Calculated properties

Q: What does r²SCAN give for KLiAl2Sb2 (space group P3m1)?
A: The calculated band gap is 0.84 eV.

Task: estimate the GGA-PBEsol result for MgGeN2 (magnesium germanium nitride) (space group R-3m).
Answer: calculated band gap 2.38 eV
When MgGeN2 (Pna21) is measured, the band gap is 4.28 eV (film, optical transmittance).

Task: estimate the HSE06 result for Ba2YTiO5(OH) (space group Cm).
Answer: calculated band gap 4.45 eV

Task: estimate the r²SCAN result for CeSi (space group P4/mmm).
Answer: calculated band gap 0.00 eV
When CeSi (FeB type, Pnma) is measured, the band gap is 0 eV (a metal, no gap).

Q: What does r²SCAN+rVV10 give for LiNbN2 (space group P2/m)?
A: The calculated band gap is 1.36 eV.

Q: What does HSE06 give for In2ScN3 (space group P-3m1)?
A: The calculated band gap is 2.30 eV.

Q: What does r²SCAN give for WRe (space group Pm-3m)?
A: The calculated band gap is 0.00 eV.

Task: estimate the HSE06 result for KSbO2 (space group Ama2).
Answer: calculated band gap 3.57 eV

Q: What does HSE06 give for cristobalite-type boron arsenate (+1.5% biaxial strain in (001), no Poisson relaxation)?
A: The calculated band gap is 6.67 eV.

Q: What does HSE06 give for Ba3Lu2O5Cl2 (space group I4/mmm)?
A: The calculated band gap is 5.13 eV.

Q: What does r²SCAN give for Mg3CrN4 (space group Pmn21)?
A: The calculated band gap is 2.03 eV.

Task: estimate the HSE06@PBE result for 3C-silicon carbide ((001)-plane biaxial strain: -1.2%).
Answer: calculated band gap 2.14 eV
As measured, unstrained SiC (3C, F-43m) has a band gap of 2.39 eV.

Q: What does LDA give for Zr3Al (space group Pm-3m) (at 2 GPa)?
A: The calculated band gap is 0.00 eV.
In experiments on Zr3Al (Pm-3m) at ambient pressure, the band gap is 0 eV (a metal, no gap).

Q: What does r²SCAN+rVV10 give for HgO (mercury(II) oxide) (space group I4/m)?
A: The calculated band gap is 0.99 eV.
Experiment gives HgO (Pnma) a band gap of 2.15 eV (300 K).

Q: What does evGW0 give for GaP (gallium(III) phosphide)?
A: The calculated band gap is 2.48 eV.
Measurements on it find a band gap of 2.26 eV (zinc blende, indirect).

Q: What does r²SCAN give for NaGeSbO5 (space group C2/c)?
A: The calculated band gap is 3.03 eV.